Task: estimate the r²SCAN result for Al2VO4(PO4) in P1.
Answer: static dielectric constant 4.9

Task: estimate the r²SCAN result for the point defect V$_{Be}$[0] (10-fold site) in Be$_{12}$Ti in #12 (26-atom supercell, Be-rich conditions) (remark: doubtful: it includes the strain energy of another functional's geometry).
Answer: formation energy 1.88 eV

Task: estimate the GGA-PBEsol result for 2H-SiC in P63mc.
Answer: lowest optical phonon at the zone centre (negative if imaginary) 255.3 cm⁻¹, mean lattice thermal conductivity at 300 K 482.8 W/(m K), lattice thermal conductivity across the c axis at 300 K 503.1 W/(m K), lattice thermal conductivity along the c axis at 300 K 442.4 W/(m K) and mean lattice thermal conductivity at 300 K with a single isotope of each element 545.7 W/(m K)
As measured, SiC (4H, P63mc) has a thermal conductivity of 345 W/(m K) (single crystal, along c, 300 K, semi-insulating). As measured, SiC (6H, P63mc) has a thermal conductivity of 490 W/(m K) (single crystal, in the basal plane, 300 K, high purity). As measured, SiC (phase not stated) has a thermal conductivity of 4.9 W/(cm K) (approximate).

Q: What does optB86b-vdW give for Pt3Bi4Te2 in P31m?
A: The density is 11.65 g/cm³, the energy above competing phases is 17 meV/atom and the states at Fermi level is 0.42 per eV per atom.

Q: What does r²SCAN give for Li3IrAl2 in R3m?
A: The magnetic moment is 0.00 μB per atom.

Task: estimate the r²SCAN result for CoY$_2$ in #140.
Answer: largest atomic moment 1.34 μB, magnetisation 0.00 T, size of the spin polarisation at Fermi level 0.0 % and lead of parallel spins over the best other order -60 meV per magnetic atom

Q: What does r²SCAN give for Sb$_3$Tb$_4$ in #220?
A: The volume is 27.9 Å³ per atom.
As measured, it has a volume of 27.44 Å³/atom (diffraction).

Q: What does VASP (PBEsol with hybrid band edges) give for BAs, doped with 10^19.6 cm⁻³ Ge, grown at 900 °C with anion share 0.35 (remark: in holes, at the solubility limit)?
A: The log10 of the doping limit per cm³ is 17.99.

Task: estimate the r²SCAN result for sodium gadolinium fluoride in #143 (remark: the magnetic order is undecided).
Answer: largest atomic moment 6.89 μB, magnetisation 1.09 T and lead of parallel spins over the best other order 0.0 meV per magnetic atom

Q: What does r²SCAN+rVV10 give for GaI$_2$Na in #63?
A: The calculated band gap is 2.03 eV.

Q: What does PBE+D3(BJ) give for a two-dimensional (2D) nanosheet of 1T-titanium diselenide (4-layer)?
A: The cleavage energy is 0.62 J/m².

Q: What does r²SCAN give for AlEr$_2$Ge$_2$ in #127?
A: The formation energy is -0.79 eV per atom.